Calculated properties

Ni3Cu in Cmmm | r²SCAN | ε2 at 0.5 eV excluding the intraband (Drude) term: 60 | ε2 at 0.75 eV excluding the intraband (Drude) term: 39 | ε2 at 1 eV excluding the intraband (Drude) term: 33 | ε2 at 1.25 eV excluding the intraband (Drude) term: 26 | ε2 at 1.5 eV excluding the intraband (Drude) term: 21 | ε2 at 2 eV excluding the intraband (Drude) term: 18
C18H10Cd2N4O12 in C2/m | r²SCAN+rVV10 | exfoliation energy of the unrelaxed monolayer: 37.3 meV Å⁻² | bulk interlayer spacing: 5.45 angstrom | closest atomic contact between neighboring layers: 1.83 angstrom
PdAg5 in P2/m | r²SCAN | atomic volume: 16.8 Å^3/atom
Mg5Pd2Ga5 in C2/m | r²SCAN | second-order elastic constant C44: 38.3 GPa | second-order elastic constant C55: 38.8 GPa | second-order elastic constant C66: 36.3 GPa | second-order elastic constant C15: 5.6 GPa | second-order elastic constant C25: 6.8 GPa | second-order elastic constant C35: 24.7 GPa
wolframite indium orthotantalate in P2/c, +1% biaxial strain in (001), no Poisson relaxation | PET-OMat-S (machine-learned potential) (remark: without LO-TO splitting) | highest-frequency Γ mode without LO–TO splitting: 763 1/cm; vs measured: unstrained InTaO4 (P2/c): highest zone-centre phonon 829 cm⁻¹ (powder, Raman scattering)
KZn4Sb3O12 in R3 | r²SCAN | K/G: 2.44 | vl: 5.89 km/s | shear wave velocity: 3.03 km/s | mean sound velocity vm: 3.40 km/s | ΘD: 435 K | minimum lattice thermal conductivity: 1.2 W m-1 K-1
Ba (110) on top of ZrSi (210) | r²SCAN+rVV10 | work of separation (WoS): 1.42 J/m² | work of adhesion (limited to the metal's work of cohesion): 0.80 J/m² | Young contact angle θY: 0 ° | interfacial spacing d: 2.47 angstrom
Cs5SiP3 in Pnma | r²SCAN+rVV10 shifted to the HSE06 gap | long-wavelength index of refraction: 2.43 | electronic part of the relative permittivity (εel): 5.89 | optical constant n at 589 nm: 2.80 | birefringence Δn at long wavelengths: 0.341 | birefringence (λ = 589 nm): 0.626 | direct optical absorption onset E_onset at 1 μm⁻¹: 1.81 eV
Sn4SSe7 in P3m1, fixed Pt4SSe7 cell | r²SCAN | density of electronic states g(E) within roughly 0.4 eV on either side of the Fermi level: 0.098 states/eV per atom
MgPd4Zn3 in P4/mmm | optB86b-vdW | E_f: -0.61 eV/atom
C13H10N4O5 in C2, +3% biaxial strain in (010), no Poisson relaxation | HISS | calculated smallest valence-to-conduction band gap at the same k-point: 3.552 eV
NiHfTe in Cmcm | r²SCAN+rVV10 | 3d orbital population per Ni atom (occupied states): 8.8 | DOS-weighted average of E − EF over occupied Ni 3d states: -2.40 eV | 5d orbital population per Hf atom (occupied states): 3.1 | DOS-weighted average of E − EF over occupied Hf 5d states: -2.84 eV | 5s orbital population per Te atom (occupied states): 1.8 | DOS-weighted average of E − EF over occupied Te 5s states: -11.67 eV
Cs2Hg2F7 in P-1 | HSE | magnitude of the largest F magnetic moment within atomic spheres: 0.24 μ_B | magnitude of the largest Hg magnetic moment within atomic spheres: 0.17 μ_B
F-43m BeTe(110) on P-4m2 AlInAs2(100) [zincblende (110)], fit 2 | r²SCAN+rVV10 with dielectric-dependent hybrid r²SCAN band edges (remark: not checked against measurements) | band offset VBM(BeTe) − VBM(AlInAs2): -0.32 eV | band offset CBM(BeTe) − CBM(AlInAs2): 0.82 eV
Na2ZnO2 in P21/c, T/K = 300 | r²SCAN | phonon frequency at 50% of cumulative κ_lat (grain size 100 nm): 66 1/cm | phonon frequency at 90% of cumulative κ_lat (grain size 100 nm): 215 1/cm
WMoO4 in P21 | HSE | E_f: -1.91 eV/atom
Li5Ti8O16 in R-3m | r²SCAN, for the best-conducting or the mean polarisation | lowest plasmon energy for the most conductive or the average polarisation: 1.74 eV
Ce2HS2F in P-6m2 | r²SCAN | effective hole mass parallel to the ab plane: 21 mₑ | m*h,∥c: 49 mₑ
BiPdSbO6 in P312 | r²SCAN (remark: signs depend on the cell's orientation) | ionic part of the EO coefficient r22: -1.18 pm/V | ionic part of the EO coefficient r41: 2.97 pm/V
CaMnFeP2 in I-4m2 | r²SCAN | average on-site plus induced spin moment μs per Mn: 3.42 μ_B | average on-site plus induced spin moment μs per Fe: 2.44 μ_B
ScAlTeO6(10-11) in P-31c, terminated by a half-occupied layer of ScO2, with Al beneath, from the bulk band edges | HSE | surface EA: 2.61 eV
LaRu2Ge2 in I4/mmm | r²SCAN | Drude plasma frequency: 3.97 eV | rms band velocity at the Fermi level: 5.49 ×10⁵ m/s | ρλ: 17.8 ×10⁻¹⁶ Ω m² | minimum unscreened plasma frequency: 3.13 eV | largest principal value of ωp: 5.27 eV | resistivity scaling figure of merit ρλ for the best axis: 10.6 ×10⁻¹⁶ Ω m²
Pd2PtHg5Te in P-4m2 | r²SCAN+rVV10 | atomic volume: 22.1 Å^3/atom
Zr2(PO4)2(SO4) (zirconium phosphate sulfate) in Cc | r²SCAN | second-order elastic constant C11: 174 GPa | second-order elastic constant C12: 91.9 GPa | second-order elastic constant C13: 68.2 GPa | second-order elastic constant C22: 175 GPa | second-order elastic constant C23: 67.8 GPa | second-order elastic constant C33: 61.5 GPa